DFT results

At the rVV10 level, bct indium metal shows a longitudinal velocity of sound of 2.36 km s⁻¹, a transverse sound velocity v<sub>t</sub> of 0.611 km s⁻¹ and a Debye temperature (Θ<sub>D</sub>) of 64.5 K. Experimentally, it has a longitudinal speed of sound of 2.5 km/s, a transverse speed of sound of 710 m/s (A6 (tetragonal)) and a Debye temperature of 109 K (tetragonal). At the LAK level, orthorhombic LaNiC<sub>2</sub> (lanthanum nickel dicarbide) in Amm2 shows a longitudinal velocity of sound of 6.01 km s⁻¹, a transverse sound velocity v<sub>t</sub> of 3.50 km s⁻¹ and a Debye temperature (Θ<sub>D</sub>) of 471 K. Experimentally, it has a Debye temperature of 445 K (orthorhombic Amm2, calorimetric, low-temperature specific heat).